Calculated properties

NiAl3 (space group Pmmm)
functional: r²SCAN
lowest zone-center optical phonon frequency (negative if imaginary): 150.3 cm⁻¹
mean linear thermal expansivity at room temperature: 15.33 ppm/°C
average Grüneisen parameter at room temperature: 2.125
constant-pressure heat capacity at room temperature: 92.64 J/(mol K)
third-law entropy at 298.15 K: 105.60 J/(mol K)
experimental value: NiAl3 (orthorhombic, Pnma): standard entropy 110.7 J/(mol K) (298 K)

Ag2Se2Sr (space group P-3m1, No. 164)
functional: PBEsol
lowest zone-center optical phonon frequency (negative if imaginary): 50.09 cm⁻¹
mean linear thermal expansivity at room temperature: 19.47 ppm/°C
in-plane (⊥ c) coefficient of linear thermal expansion at room temperature: 21.39 ppm/°C
c-axis coefficient of thermal expansion (CTE) at room temperature: 15.62 ppm/°C
average Grüneisen parameter at room temperature: 1.955
constant-pressure heat capacity at room temperature: 125.90 J/(mol K)

Sc3BPb (space group Pm-3m)
functional: PET-OMAD-S (machine-learned potential)
lowest zone-center optical phonon frequency (negative if imaginary): 107.4 cm⁻¹
mean linear thermal expansivity at room temperature: 10.18 ppm/°C
average Grüneisen parameter at room temperature: 1.327
constant-pressure heat capacity at room temperature: 111.10 J/(mol K)
third-law entropy at 298.15 K: 149.65 J/(mol K)

Ti3Al (space group I4/mmm)
functional: PET-OMAD-S (machine-learned potential)
lowest zone-center optical phonon frequency (negative if imaginary): 190.9 cm⁻¹
mean linear thermal expansivity at room temperature: 10.36 ppm/°C
average Grüneisen parameter at room temperature: 1.409
constant-pressure heat capacity at room temperature: 92.28 J/(mol K)
third-law entropy at 298.15 K: 107.36 J/(mol K)
experimental value: Ti3Al (P63/mmc): linear thermal expansion coefficient 12 10⁻⁶/K (296 to 1273 K)

PtRh (space group R-3m)
functional: PBEsol
lowest zone-center optical phonon frequency (negative if imaginary): 127.1 cm⁻¹
mean linear thermal expansivity at room temperature: 8.008 ppm/°C
in-plane (⊥ c) coefficient of linear thermal expansion at room temperature: 7.848 ppm/°C
c-axis coefficient of thermal expansion (CTE) at room temperature: 8.329 ppm/°C
average Grüneisen parameter at room temperature: 2.427
constant-pressure heat capacity at room temperature: 50.76 J/(mol K)

WZ InP
functional: r²SCAN
lowest zone-center optical phonon frequency (negative if imaginary): 54.36 cm⁻¹
mean linear thermal expansivity at room temperature: 4.592 ppm/°C
in-plane (⊥ c) coefficient of linear thermal expansion at room temperature: 4.588 ppm/°C
c-axis coefficient of thermal expansion (CTE) at room temperature: 4.600 ppm/°C
average Grüneisen parameter at room temperature: 0.638
constant-pressure heat capacity at room temperature: 45.26 J/(mol K)
experimental value: InP (F-43m): linear thermal expansion coefficient 4.6 10⁻⁶/K (300 K), Grüneisen parameter 0.6 (high-temperature value, thermal expansion); InP (cubic, F-43m): heat capacity 45.4 J/(mol K) (300 K); InP (sphalerite, F-43m): linear thermal expansion coefficient 4.6 10⁻⁶/K (300 K)

As2B4PSb (space group Pmm2, No. 25)
functional: r²SCAN
lowest zone-center optical phonon frequency (negative if imaginary): 142.1 cm⁻¹
mean linear thermal expansivity at room temperature: 4.071 ppm/°C
average Grüneisen parameter at room temperature: 0.838
constant-pressure heat capacity at room temperature: 135.92 J/(mol K)
third-law entropy at 298.15 K: 122.00 J/(mol K)

Al3N6Sc2Y (space group P3m1, No. 156)
functional: r²SCAN
lowest zone-center optical phonon frequency (negative if imaginary): 104.9 cm⁻¹
mean linear thermal expansivity at room temperature: 9.117 ppm/°C
average Grüneisen parameter at room temperature: 2.055
constant-pressure heat capacity at room temperature: 225.2 J/(mol K)
third-law entropy at 298.15 K: 189.7 J/(mol K)

hcp Mn (space group P63/mmc)
functional: PBEsol
lowest zone-center optical phonon frequency (negative if imaginary): 128.6 cm⁻¹
mean linear thermal expansivity at room temperature: 8.968 ppm/°C
in-plane (⊥ c) coefficient of linear thermal expansion at room temperature: 10.66 ppm/°C
c-axis coefficient of thermal expansion (CTE) at room temperature: 5.584 ppm/°C
average Grüneisen parameter at room temperature: 2.184
constant-pressure heat capacity at room temperature: 24.25 J/(mol K)
experimental value: Mn (I-43m): linear thermal expansion coefficient 23 10⁻⁶/K, heat capacity 26.3 J/(mol K) (298 K); Mn (complex cubic, I-43m): linear thermal expansion coefficient 23 10⁻⁶/K (293 to 313 K); Mn (cubic): Grüneisen parameter 2.5 (293 K); Mn (α, I-43m): linear thermal expansion coefficient 23 10⁻⁶/K (273 to 373 K)

Al2RuZr (space group F-43m, No. 216)
functional: PBEsol
lowest zone-center optical phonon frequency (negative if imaginary): 161.1 cm⁻¹
mean linear thermal expansivity at room temperature: 9.961 ppm/°C
average Grüneisen parameter at room temperature: 1.999
constant-pressure heat capacity at room temperature: 91.44 J/(mol K)
third-law entropy at 298.15 K: 109.60 J/(mol K)

P-AlCTi3
functional: r²SCAN
lowest zone-center optical phonon frequency (negative if imaginary): 220.2 cm⁻¹
mean linear thermal expansivity at room temperature: 6.335 ppm/°C
average Grüneisen parameter at room temperature: 1.297
constant-pressure heat capacity at room temperature: 104.35 J/(mol K)
third-law entropy at 298.15 K: 108.25 J/(mol K)

hcp Pb, initial space group C2/m
functional: PBEsol
lowest zone-center optical phonon frequency (negative if imaginary): 27.32 cm⁻¹
mean linear thermal expansivity at room temperature: 25.34 ppm/°C
in-plane (⊥ c) coefficient of linear thermal expansion at room temperature: 25.89 ppm/°C
c-axis coefficient of thermal expansion (CTE) at room temperature: 24.24 ppm/°C
average Grüneisen parameter at room temperature: 2.607
constant-pressure heat capacity at room temperature: 26.68 J/(mol K)
experimental value: Pb (Fm-3m): linear thermal expansion coefficient 29 10⁻⁶/K (293 K, selected literature value), linear thermal expansion coefficient 29.3 10⁻⁶/K (sheet and pipe), linear thermal expansion coefficient 29 10⁻⁶/K (typical value), Grüneisen parameter 2.73 (293 K, from expansion); Pb (face-centered cubic, Fm-3m): heat capacity 26.9 J/(mol K)

Hf3NZr (space group Pm-3m, No. 221)
functional: PBEsol
lowest zone-center optical phonon frequency (negative if imaginary): 119.5 cm⁻¹
mean linear thermal expansivity at room temperature: 6.065 ppm/°C
average Grüneisen parameter at room temperature: 1.326
constant-pressure heat capacity at room temperature: 115.40 J/(mol K)
third-law entropy at 298.15 K: 168.50 J/(mol K)

ordered Ga0.25Al0.75As (space group I-42m, No. 121)
functional: PBEsol
lowest zone-center optical phonon frequency (negative if imaginary): 86.41 cm⁻¹
mean linear thermal expansivity at room temperature: 3.953 ppm/°C
average Grüneisen parameter at room temperature: 0.522
constant-pressure heat capacity at room temperature: 44.82 J/(mol K)
third-law entropy at 298.15 K: 58.50 J/(mol K)

B19 MoRh (space group Pmma, No. 51)
functional: PET-OMAD-S (machine-learned potential)
lowest zone-center optical phonon frequency (negative if imaginary): 86.99 cm⁻¹
mean linear thermal expansivity at room temperature: 8.640 ppm/°C
average Grüneisen parameter at room temperature: 2.343
constant-pressure heat capacity at room temperature: 47.88 J/(mol K)
third-law entropy at 298.15 K: 62.40 J/(mol K)

Cu2AlBSe4 (space group I-4)
functional: PBEsol
lowest zone-center optical phonon frequency (negative if imaginary): 66.41 cm⁻¹
relative permittivity εr (electronic contribution, averaged over directions): 9.067
mean linear thermal expansivity at room temperature: 7.710 ppm/°C
average Grüneisen parameter at room temperature: 1.012
constant-pressure heat capacity at room temperature: 177.92 J/(mol K)
third-law entropy at 298.15 K: 240.80 J/(mol K)

ordered Mg0.5Hg0.5SnSe2 (space group P2/m, No. 10)
functional: PBEsol
lowest zone-center optical phonon frequency (negative if imaginary): 40.81 cm⁻¹
mean linear thermal expansivity at room temperature: 21.18 ppm/°C
average Grüneisen parameter at room temperature: 2.279
constant-pressure heat capacity at room temperature: 102.32 J/(mol K)
third-law entropy at 298.15 K: 183.24 J/(mol K)

TeV3 (space group Pm-3n, No. 223)
functional: PET-OMAD-S (machine-learned potential)
lowest zone-center optical phonon frequency (negative if imaginary): 129.1 cm⁻¹
mean linear thermal expansivity at room temperature: 8.539 ppm/°C
average Grüneisen parameter at room temperature: 1.794
constant-pressure heat capacity at room temperature: 91.64 J/(mol K)
third-law entropy at 298.15 K: 102.80 J/(mol K)

CuTi2W (space group P4/mmm, No. 123)
functional: r²SCAN
lowest zone-center optical phonon frequency (negative if imaginary): 139.3 cm⁻¹
mean linear thermal expansivity at room temperature: 8.512 ppm/°C
average Grüneisen parameter at room temperature: 1.546
constant-pressure heat capacity at room temperature: 97.32 J/(mol K)
third-law entropy at 298.15 K: 130.60 J/(mol K)

Cr3Si-type Nb3Rh
functional: PBEsol
lowest zone-center optical phonon frequency (negative if imaginary): 108.4 cm⁻¹
mean linear thermal expansivity at room temperature: 5.696 ppm/°C
average Grüneisen parameter at room temperature: 1.555
constant-pressure heat capacity at room temperature: 97.64 J/(mol K)
third-law entropy at 298.15 K: 133.36 J/(mol K)

MoV3 (space group Fm-3m, No. 225)
functional: PBEsol
lowest zone-center optical phonon frequency (negative if imaginary): 232.9 cm⁻¹
mean linear thermal expansivity at room temperature: 7.173 ppm/°C
average Grüneisen parameter at room temperature: 1.604
constant-pressure heat capacity at room temperature: 96.08 J/(mol K)
third-law entropy at 298.15 K: 111.32 J/(mol K)

Ba2CaO6Se (space group Fm-3m, No. 225)
functional: r²SCAN
lowest zone-center optical phonon frequency (negative if imaginary): 118.2 cm⁻¹
mean linear thermal expansivity at room temperature: 10.20 ppm/°C
average Grüneisen parameter at room temperature: 1.609
constant-pressure heat capacity at room temperature: 199.9 J/(mol K)
third-law entropy at 298.15 K: 215.4 J/(mol K)

AuCaP (space group P63/mmc, No. 194)
functional: PET-OMAD-S (machine-learned potential)
lowest zone-center optical phonon frequency (negative if imaginary): 58.69 cm⁻¹
mean linear thermal expansivity at room temperature: 16.97 ppm/°C
in-plane (⊥ c) coefficient of linear thermal expansion at room temperature: 11.46 ppm/°C
c-axis coefficient of thermal expansion (CTE) at room temperature: 27.98 ppm/°C
average Grüneisen parameter at room temperature: 1.770
constant-pressure heat capacity at room temperature: 72.24 J/(mol K)

AsBiCaMgSr (space group Cmc21, No. 36)
functional: PBEsol
lowest zone-center optical phonon frequency (negative if imaginary): 42.08 cm⁻¹
mean linear thermal expansivity at room temperature: 13.61 ppm/°C
average Grüneisen parameter at room temperature: 1.100
constant-pressure heat capacity at room temperature: 121.00 J/(mol K)
third-law entropy at 298.15 K: 196.45 J/(mol K)

Y2AgSi (space group Fm-3m)
functional: r²SCAN
lowest zone-center optical phonon frequency (negative if imaginary): 94.17 cm⁻¹
mean linear thermal expansivity at room temperature: 11.79 ppm/°C
average Grüneisen parameter at room temperature: 1.553
constant-pressure heat capacity at room temperature: 99.44 J/(mol K)
third-law entropy at 298.15 K: 165.24 J/(mol K)

InLaSe2 (space group Amm2, No. 38)
functional: PBEsol
lowest zone-center optical phonon frequency (negative if imaginary): 19.85 cm⁻¹
constant-pressure heat capacity at room temperature: 99.64 J/(mol K)
third-law entropy at 298.15 K: 169.80 J/(mol K)

TeZr (space group P4/nmm, No. 129)
functional: PBEsol
lowest zone-center optical phonon frequency (negative if imaginary): 65.69 cm⁻¹
mean linear thermal expansivity at room temperature: 11.25 ppm/°C
in-plane (⊥ c) coefficient of linear thermal expansion at room temperature: 9.010 ppm/°C
average Grüneisen parameter at room temperature: 1.057
constant-pressure heat capacity at room temperature: 48.32 J/(mol K)
third-law entropy at 298.15 K: 74.30 J/(mol K)

RhSnV (space group F-43m, No. 216)
functional: r²SCAN
lowest zone-center optical phonon frequency (negative if imaginary): 200.0 cm⁻¹
mean linear thermal expansivity at room temperature: 7.138 ppm/°C
average Grüneisen parameter at room temperature: 1.642
constant-pressure heat capacity at room temperature: 70.44 J/(mol K)
third-law entropy at 298.15 K: 93.57 J/(mol K)

monoclinic NiP2
functional: r²SCAN
lowest zone-center optical phonon frequency (negative if imaginary): 121.0 cm⁻¹
mean linear thermal expansivity at room temperature: 3.944 ppm/°C
average Grüneisen parameter at room temperature: 0.518
constant-pressure heat capacity at room temperature: 61.80 J/(mol K)
third-law entropy at 298.15 K: 61.71 J/(mol K)
experimental value: standard entropy 73.3 J/(mol K) (298 K); NiP2 (cubic pyrite type, Pa-3): heat capacity 66.96 J/(mol K) (ceramic, 303.64 K, calorimetry with 4He cooling)

AgLuMg2 (space group F-43m, No. 216)
functional: PBEsol
lowest zone-center optical phonon frequency (negative if imaginary): 97.29 cm⁻¹
mean linear thermal expansivity at room temperature: 19.17 ppm/°C
average Grüneisen parameter at room temperature: 1.771
constant-pressure heat capacity at room temperature: 99.16 J/(mol K)
third-law entropy at 298.15 K: 156.20 J/(mol K)

AlOY3 (space group Pm-3m, No. 221)
functional: PBEsol
lowest zone-center optical phonon frequency (negative if imaginary): 151.2 cm⁻¹
mean linear thermal expansivity at room temperature: 10.52 ppm/°C
average Grüneisen parameter at room temperature: 1.541
constant-pressure heat capacity at room temperature: 116.90 J/(mol K)
third-law entropy at 298.15 K: 151.80 J/(mol K)

magnesite (CMgO3)
functional: PET-OMAD-S (machine-learned potential)
lowest zone-center optical phonon frequency (negative if imaginary): 214.1 cm⁻¹
mean linear thermal expansivity at room temperature: 9.590 ppm/°C
average Grüneisen parameter at room temperature: 1.142
constant-pressure heat capacity at room temperature: 76.30 J/(mol K)
third-law entropy at 298.15 K: 65.30 J/(mol K)
experimental value: linear thermal expansion coefficient 11 10⁻⁶/K (calcite, single value for anisotropic crystal), Grüneisen parameter 1.4 (magnesite, macroscopic thermodynamic value), heat capacity 75.52 J/(mol K) (298 K), standard entropy 65.69 J/(mol K) (magnesite, 298.15 K)